BEEF-vdW gives In5Lu3 (space group Cmmm) a V/N of 25.4 Å³/atom.

DFT-HSE06 gives Al4O12Si3 (space group Pnma) a computed electronic band gap of 6.21 eV.

r2SCAN+rVV10, harmonic predicts that GeIn2Te (space group I-42d) has a lowest Γ-point optical phonon frequency (r2SCAN, negative if imaginary) of 39 cm^-1, a maximum Γ-point phonon frequency ω_max (r²SCAN, no non-analytic term correction) of 247 cm^-1, a lowest phonon frequency at cell-doubling wave vectors from r2SCAN (negative values denote imaginary modes) of 31 cm^-1, a r2SCAN most negative phonon frequency (0 if no imaginary modes) of 0 cm^-1, a r²SCAN maximum phonon frequency ω_max of 247 cm^-1 and an average phonon frequency (r2SCAN) of 123 cm^-1.

In the lab, BaO5Ti2 (C2) shows a density of 5.2 g/cm³ (monoclinic, single crystal). DFT-r2SCAN predicts that BaO5Ti2 (space group C2) has a ρ of 5.09 g/cm3, an energy relative to competing phases of 5 meV/atom and a cohesive energy of 6.59 eV atom⁻¹.

r2SCAN+rVV10 gives Sr2UP3 (space group C2/m) a net magnetic moment μ of 0.00 Bohr magnetons per atom.

DFT-r2SCAN predicts that Ni4Pt3 (space group I4/mmm) has a magnetic polarization J of 0.51 T and a spin polarization ratio at the Fermi level of -56 %.

DFT-r2SCAN gives Pt6SnGe (space group P4/mmm) a density of states at the Fermi energy including spin-orbit interaction of 0.40 per eV per atom.

r2SCAN+rVV10 gives the SmRh(110)/RbDyO2(10-14) interface a minimum atom–atom distance between film and substrate of 2.34 angstrom and a potential step due to the interface dipole of 2.72 eV.

DFT-r2SCAN gives Cu2ZnTeO6 (space group C2/c) a mean-field critical temperature of 167 K and a TCW of -134 K.

DFT-r2SCAN gives Ag2In2S5Zn (space group Cm) (T = 300 K) a median free path of the heat carriers of 14 nm, a median group velocity vg of the heat carriers of 1.6 km/s and a median phonon lifetime (heat-carrying modes) of 8.9 ps.

r2SCAN+U predicts that ZnVO(PO4) (space group C2/c) has a formation energy from the elements of -2.36 eV atom⁻¹.

DFT-r2SCAN gives Ru4Sn4Sr3 (space group I-43m) a density of states at the Fermi energy including spin-orbit interaction of 0.66 per eV per atom.

As measured, MnNb3O6 (Immm) has a volume of 11.77 Å³/atom (298 K, diffraction). DFT-r2SCAN predicts that MnNb3O6 (space group C2/m) has a V/N of 11.8 Å³/atom.

r2SCAN+rVV10 gives Au2MgSn (space group Fm-3m) a V/N of 19.1 Å³/atom.

DFT-r2SCAN predicts that MoO4Sn (space group I41md) (T = 600 K) has a lattice heat conductivity of 12 W/m·K, a κ_lat without phonon-isotope scattering of 12 W/m·K, a lattice thermal conductivity at a grain size of 100 nm of 8.2 W/m·K, a lattice thermal diffusivity of 3.7 mm²/s, a ρc_v of 3.26 MJ/(m³ K) and an anharmonic phonon linewidth as a percentage of phonon frequency (weighted by heat capacity) of 2.1.

HSE06 with spin-orbit coupling where it matters, over all directions predicts that Ag2S3 (space group Fdd2) has a me* of 0.66 m0.

DFT-r2SCAN gives Ni2Pd3Pt3 (space group Immm) a DOS at EF of 0.77 per eV per atom.

DFT-r2SCAN predicts that CoPt2Ti (space group I4/mmm) has a density of states at the Fermi energy including spin-orbit interaction of 0.46 per eV per atom and a binding energy per atom relative to free atoms (SOC included) of 5.64 eV atom⁻¹.

DFT-r2SCAN predicts that F6ReSr (space group Fm-3m) has a TCW of -8.3 K.

DFT-r2SCAN gives SrGa2Al2 (space group I4/mmm) (remark: metallic, and in good metals electrons carry most of the heat) a Pugh's ratio B/G of 1.54, a longitudinal elastic wave velocity (vl) of 5.07 km/s, a transverse acoustic velocity of 2.99 km/s, a mean sound velocity vm of 3.31 km/s, a Debye temperature θD of 358 K and a minimum lattice thermal conductivity of 0.81 W/m·K.

DFT-r2SCAN gives LiCuVO4 (space group Imma) a u_rms(Li) along a at 298 K of 0.111 angstrom, an rms vibrational amplitude of Li in the b direction at 298 K of 0.119 angstrom, a u_rms of Li along c at 298 K of 0.148 angstrom, a u_rms(Cu) along a at 298 K of 0.066 angstrom, an rms vibrational amplitude of Cu in the b direction at 298 K of 0.066 angstrom and a u_rms of Cu along c at 298 K of 0.104 angstrom.

DFT-r2SCAN predicts that amorphous Al71B29 oxide (remark: a learned potential made the glass) has a static relative permittivity of 7.06.

In the lab, HfPdSn (F-43m) shows a volume of 20.83 Å³/atom (diffraction). PET-OMAD-S (machine-learned potential) gives HfPdSn (space group Cmcm) a V/N of 18.4 Å³/atom.

DFT-r2SCAN predicts that AgMg2Pd5 (space group I4/mmm) has an unscreened Drude plasma energy of 5.39 eV, a plasmonic quality factor −ε1/ε2 at 633 nm of 0.22, a solar absorptance of an opaque sample of 35 %, a visible light transmittance of a 10 nm film of 26 %, a hyperbolic bandwidth of 0.00 eV and a mean ε2 over 800–2500 nm (interband only, no Drude term) of 26.